Ti3PdPt2In3 (P-6, hexagonal) was studied in MACE-MPA-0 (machine-learned potential), where its volume equals 18.0 Å3/atom.
Ag8Cd3Sn4WSe12S4 (Cm) was studied in r²SCAN+rVV10, where its volume equals 26.6 Å3/atom.
Within r2SCAN meta-GGA, Sc6AgTe2 (Pnma) is found to have a volume of 23.6 Å3/atom. Measurements on it find a volume of 23.34 Å³/atom (diffraction).
Within r2SCAN meta-GGA, MgPd8In2 (C2/m, monoclinic) is found to have a volume of 15.9 Å3/atom.
Within WC, chalcopyrite silver selenogallate (I-42d, tetragonal) is found to have a volume of 24.5 Å3/atom. As measured, it has a volume of 24.26 Å³/atom (diffraction).
Within DFT (PBEsol), ZnIn2SnSb4 (Amm2, orthorhombic) is found to have a volume of 32.8 Å3/atom.
K5GaO4 (Pmmn) was studied in r2SCAN meta-GGA, where its volume equals 19.5 Å3/atom.
Within r2SCAN meta-GGA, Sr5Ag2 (C2/c, monoclinic) is found to have a volume of 41.4 Å3/atom.
Mg6FeRh3B20 (Pm, monoclinic) was studied in r2SCAN meta-GGA, where its volume equals 9.4 Å3/atom.
Within MS2, zinc-blende Si0.5Ge0.5 (+1.5% uniaxial deformation along [110]) is found to have a volume of 21.6 Å3/atom.
Y4PAsBi2 (P2/m, monoclinic) was studied in BEEF-vdW, where its volume equals 27.6 Å3/atom.
Al2S2Se (I4_1md, tetragonal) was studied in r²SCAN+D4, where its volume equals 24.1 Å3/atom.
Within r2SCAN meta-GGA, Zr3Au2Ga (P4/mmm, tetragonal) is found to have a volume of 19.1 Å3/atom.
HfZr2C3 (Immm, orthorhombic) was studied in r2SCAN meta-GGA, where its volume equals 12.9 Å3/atom.
Within r²SCAN+rVV10, FrTl3Cl8 (P-3m1, trigonal) is found to have a volume of 43.2 Å3/atom.
PdPt9Sb2 (P4/mmm, tetragonal) was studied in r2SCAN meta-GGA, where its volume equals 16.1 Å3/atom.